DFT results

With DD-PBE0, we obtain for half-Heusler BiRhHf a theoretical direct band gap of 0.454 eV.
With optB86b-vdW+U, we obtain for monoclinic C6H8Cl2N2Pd (space group P2/c) a theoretical direct band gap of 1.314 eV.
Calculations on orthorhombic CdHg3S2Se2 (space group Cmm2) (with the lattice vectors of Hg3ZnS2Se2) with rSCAN (remark: doubtful: the gap is so narrow that the bands may be crossed or inverted) yield a theoretical direct band gap of 0.040 eV.
Calculations on triclinic C4H15B11Br6Sn (space group P-1) with PBEsol+D3(BJ) yield a theoretical direct band gap of 3.656 eV.
Calculations on In3Al2P5 (space group I-4m2) (+2% biaxial strain in the (001) plane) with HISS yield a theoretical direct band gap of 2.294 eV. Measurements on In3Al2P5 (alloy, P63mc) find a band gap of 2.23 eV (nanostructure, 300 K, photoluminescence).
Calculations on polar orthorhombic hafnium oxide (space group Pca21) (-0.5% [100] uniaxial strain) with HSE06 yield a theoretical direct band gap of 6.341 eV. As measured, unstrained HfO2 (monoclinic, P21/c) has a smallest direct gap of 5.61 eV (powder, 300 K, diffuse reflectance).
Calculations on rhombohedral OsNaO3 (space group R-3c) with r2SCAN yield a theoretical direct band gap of 0.957 eV. Measurements on OsNaO3 (Pnma) find a band gap of 0.1 eV (extrapolated to 0 K, by optical conductivity).
With MS1, we obtain for rhombohedral NaCl3 (sodium trichloride) (space group R-3m) a theoretical direct band gap of 3.051 eV.